Q: What does DFT (r2SCAN) give for Sr6NiAu2 (R-3)?
A: The shear modulus is 8.7 GPa, the modulus of elasticity is 22.3 GPa, the Poisson ratio is 0.28, the crystal density is 4.48 g/cm^3, the bulk modulus is 17.1 GPa and the universal anisotropic index is 0.54.

Q: What does DFT (r2SCAN) give for Y3Au2Ga3 (Cmcm)?
A: The shear modulus is 51.2 GPa, the modulus of elasticity is 129 GPa, the Poisson ratio is 0.26, the crystal density is 8.43 g/cm^3, the bulk modulus is 91.0 GPa and the universal anisotropic index is 0.05.

Q: What does DFT (r2SCAN) give for ScPt2Au (P4/mmm)?
A: The shear modulus is 83.6 GPa, the modulus of elasticity is 220 GPa, the Poisson ratio is 0.31, the crystal density is 16.1 g/cm^3, the bulk modulus is 196 GPa and the universal anisotropic index is 0.20.

Q: What does DFT (r2SCAN) give for Sr3Hf2ZrAs6 (C2/m)?
A: The shear modulus is 49.6 GPa, the modulus of elasticity is 122 GPa, the Poisson ratio is 0.23, the crystal density is 6.49 g/cm^3, the bulk modulus is 73.7 GPa and the universal anisotropic index is 0.73.

Task: estimate the r2SCAN+rVV10 result for AgRh2Te4 (Fd-3m).
Answer: shear modulus 17.9 GPa, modulus of elasticity 50.1 GPa, Poisson ratio 0.40, crystal density 7.74 g/cm^3, bulk modulus 80.4 GPa and universal anisotropic index 0.00

Q: What does r2SCAN+rVV10 give for Ag2MgSnTe4 (I-42m)?
A: The shear modulus is 12 GPa and the modulus of elasticity is 33 GPa.

Q: What does r2SCAN+rVV10 give for AcOI (P4/nmm)?
A: The shear modulus is 23 GPa and the modulus of elasticity is 54 GPa.

Q: What does DFT (r2SCAN) give for Nb3V3Sb2 (R32)?
A: The shear modulus is 83.3 GPa, the modulus of elasticity is 216 GPa, the Poisson ratio is 0.30, the crystal density is 8.40 g/cm^3, the bulk modulus is 180 GPa and the universal anisotropic index is 0.33.

Q: What does r2SCAN+rVV10 give for C16H18N2O (P-1)?
A: The shear modulus is 4.9 GPa, the modulus of elasticity is 12.7 GPa, the Poisson ratio is 0.29, the crystal density is 1.27 g/cm^3, the bulk modulus is 9.6 GPa and the universal anisotropic index is 0.85.

Q: What does DFT (r2SCAN) give for Ti4NbBi4 (I4/m)?
A: The shear modulus is 20.5 GPa, the modulus of elasticity is 55.4 GPa, the Poisson ratio is 0.35, the crystal density is 8.84 g/cm^3, the bulk modulus is 60.8 GPa and the universal anisotropic index is 9.0.

Q: What does DFT (r2SCAN) give for LaRu2Ge2 (I4/mmm)?
A: The shear modulus is 65.8 GPa, the modulus of elasticity is 168 GPa, the Poisson ratio is 0.27, the crystal density is 8.58 g/cm^3, the bulk modulus is 122 GPa and the universal anisotropic index is 0.22.

Task: estimate the DFT (r2SCAN) result for MgZn4In (F-43m).
Answer: shear modulus 5.5 GPa, modulus of elasticity 16.2 GPa, Poisson ratio 0.46, crystal density 6.52 g/cm^3, bulk modulus 68.6 GPa and universal anisotropic index 0.68

Task: estimate the DFT (r2SCAN) result for CaRh5Sb2 (Immm).
Answer: shear modulus 46.7 GPa, modulus of elasticity 126 GPa, Poisson ratio 0.35, crystal density 9.07 g/cm^3, bulk modulus 139 GPa and universal anisotropic index 0.60

Task: estimate the DFT (r2SCAN) result for MoP (Pnma).
Answer: shear modulus 120 GPa, modulus of elasticity 301 GPa, Poisson ratio 0.25, crystal density 7.26 g/cm^3, bulk modulus 197 GPa and universal anisotropic index 0.44
In the lab, MoP (P-6m2) shows a density of 7.271 g/cm³ (X-ray). In the lab, MoP (WC-type hexagonal, P-6m2) shows a bulk modulus of 213 GPa (powder, 300 K, high-pressure synchrotron XRD).

Task: estimate the DFT (r2SCAN) result for Sr3Al2Ge4 (C2/m).
Answer: shear modulus 37.1 GPa, modulus of elasticity 89.7 GPa, Poisson ratio 0.21, crystal density 4.56 g/cm^3, bulk modulus 50.8 GPa and universal anisotropic index 0.55

Task: estimate the DFT (r2SCAN) result for MnCo7 (Fm-3m).
Answer: shear modulus 68 GPa

Q: What does DFT (r2SCAN) give for PrMgNi4H4 (Pmn21)?
A: The shear modulus is 50.3 GPa, the modulus of elasticity is 132 GPa, the Poisson ratio is 0.31, the crystal density is 6.61 g/cm^3, the bulk modulus is 117 GPa and the universal anisotropic index is 0.22.

Q: What does DFT (r2SCAN) give for TaP2O7 (P21)?
A: The shear modulus is 34.1 GPa, the modulus of elasticity is 87.2 GPa, the Poisson ratio is 0.28, the crystal density is 4.21 g/cm^3, the bulk modulus is 48.1 GPa and the universal anisotropic index is 5.6.

Task: estimate the DFT (r2SCAN) result for BaRuO5 (R-3c).
Answer: shear modulus 17.5 GPa, modulus of elasticity 45.1 GPa, Poisson ratio 0.29, crystal density 4.56 g/cm^3, bulk modulus 35.9 GPa and universal anisotropic index 0.06

Task: estimate the r2SCAN+rVV10 result for GaSnSe (R-3m).
Answer: shear modulus 13.6 GPa, modulus of elasticity 35.0 GPa, Poisson ratio 0.29, crystal density 5.26 g/cm^3, bulk modulus 27.0 GPa and universal anisotropic index 0.24

Task: estimate the DFT (r2SCAN) result for HfZn3 (P-3m1).
Answer: shear modulus 43 GPa and modulus of elasticity 114 GPa

Q: What does DFT (r2SCAN) give for half-Heusler MnNiSb (F-43m)?
A: The shear modulus is 56.2 GPa, the modulus of elasticity is 144 GPa, the Poisson ratio is 0.28, the crystal density is 7.65 g/cm^3, the bulk modulus is 111 GPa and the universal anisotropic index is 0.04.
In the lab, MnNiSb (F-43m) shows a density of 7530 kg/m³ (C1_b half-Heusler).

Q: What does DFT (r2SCAN) give for CaAg2GaAl (Imm2)?
A: The shear modulus is 16.1 GPa, the modulus of elasticity is 44.6 GPa, the Poisson ratio is 0.38, the crystal density is 5.66 g/cm^3, the bulk modulus is 60.2 GPa and the universal anisotropic index is 0.92.

Task: estimate the DFT (r2SCAN) result for NaLuP2S6 (P-1).
Answer: shear modulus 15.0 GPa, modulus of elasticity 38.1 GPa, Poisson ratio 0.27, crystal density 3.37 g/cm^3, bulk modulus 26.1 GPa and universal anisotropic index 1.2